## Fr2Mg3F8 [No. 12]
r2SCAN shifted to the HSE06 gap + SOC results
refractive index at 589 nm nearly normal to the bc plane: 1.46
refractive index at 4° from [001] at a wavelength of 589 nm: 1.48
index of refraction along b at a wavelength of 589 nm: 1.48

## InS [R-3m]
HSE06 results
theoretical band gap: 1.60 eV
lab value: InS (Pnnm): band gap = 1.9 eV (single crystal, 300 K, optical measurements)

## Tl3Y2CrS6 [C2/m]
HSE06 results
theoretical band gap: 1.31 eV

## Na3SiTe3 [No. 12]
r²SCAN results
volume per atom: 30.9 Å3/atom
lab value: Na3SiTe3 (P21/c): volume = 30.87 Å³/atom (diffraction)